* ordered ScHf0.5Zr0.5N2 (P2/m): r2SCAN meta-GGA average partial charge on scandium by Bader partitioning 1.79 e, average partial charge on hafnium by Bader partitioning 2.17 e, average partial charge on zirconium by Bader partitioning 2.07 e, average partial charge on nitrogen by Bader partitioning -1.95 e
* W2MoSe2S4 (P3m1): r2SCAN + SOC valence-band spin splitting 440 meV, conduction-band spin splitting Δ_c 3 meV
* titanium diselenide (I41/amd): vdW-DF-cx average volume per atom 21.4 Å³/atom; vs lab value: TiSe2 (P-3m1): volume = 21.80 Å³/atom (diffraction)
* monoclinic gallium(III) selenide, calculated at 300 K: r2SCAN meta-GGA κ_L 5.3 W m-1 K-1, lattice thermal conductivity without isotope scattering 5.4 W m-1 K-1, lattice contribution to the thermal conductivity with 100 nm grains 2.9 W m-1 K-1, lattice heat diffusivity 3.4 mm²/s, C_V/V 1.55 MJ/(m³ K), heat-capacity-weighted phonon–phonon linewidth in per cent of frequency 0.97; vs lab value: Ga2Se3 (sphalerite, F-43m): thermal conductivity = 0.51 W/(m K) (300 K, lattice part)